First-principles data

| Compound | Symmetry | Case | Method | Remark | Result | experimental value |
|---|---|---|---|---|---|---|
| rutile-type zinc(II) fluoride | - | - | GGA-PBE | - | mean atomic volume 12 Å³/atom | volume 11.56 Å³/atom (293 K, diffraction) |
| IrZn2Sb | No. 14 | - | r²SCAN+rVV10 | - | calculated E_g 0.0 eV | - |
| Bi2GeSe4 | No. 166 | - | HSE06 + SOC | - | intrinsic S at room temperature (DOS scattering model) -218 μV K⁻¹; intrinsic S at T = 600 K (DOS scattering model) -183 μV K⁻¹; intrinsic S at T = 900 K (DOS scattering model) -151 μV K⁻¹ | - |
| TaO2F (tantalum dioxide fluoride) | No. 74 | - | r²SCAN | - | convex hull distance ΔE_hull 38 meV per atom; cohesive energy 6.87 eV per atom; mass per unit volume 6.35 g/cm³; formation energy E_f calculated with spin–orbit coupling (SOC) -3.240 eV per atom | - |
| CaMg6Al | No. 38 | - | r²SCAN | elastically unstable | elastic modulus c11 69.0 GPa; elastic modulus c12 15.4 GPa; elastic modulus c13 25.9 GPa; elastic modulus c22 74.1 GPa; elastic modulus c23 31.4 GPa; elastic modulus c33 51.2 GPa | - |
| Na4Er3BiS8 | No. 166 | - | r²SCAN | - | mean atomic volume 23 Å³/atom | - |
| Zn2Sn2As3N | C2 | Sb on Sn's site, in equilibrium with the phases into which the crystal would decompose | r²SCAN with HSE06 band edges | - | formation energy E_f of the defect with charge +1 for a Fermi level at the top of the valence band 0.60 eV; formation energy E_f of the defect with charge 0 for a Fermi level at the top of the valence band 0.88 eV | - |
| α′-aluminum trihydride | - | at 300 K | r²SCAN | - | phonon frequency at 50% of cumulative κ_lat (grain size 100 nm) 168 cm-1; phonon frequency at 90% of cumulative κ_lat (grain size 100 nm) 282 cm-1 | - |
| δ-Sb2Te | - | In substitutional on Sb (site 2 of 3), 1 in 24 | r²SCAN | - | density of states within about 0.4 eV of the Fermi energy 0.170 states/eV per atom | - |
| Ti0.75V0.25Al3 | No. 139 | random-alloy phase | r²SCAN | - | formation energy -0.4 eV per atom | - |
| PdGaAl | No. 107 | (100) slab, 10.0 Å film | r²SCAN | - | E_surf 1.1 J m⁻² | - |
| Fd-3m La2Sn2O7(100) on top of P-4m2 Si3Ge(110) [diamond structure (100)] | - | - | r²SCAN+rVV10 | - | shortest interfacial contact distance 1.61 angstrom | - |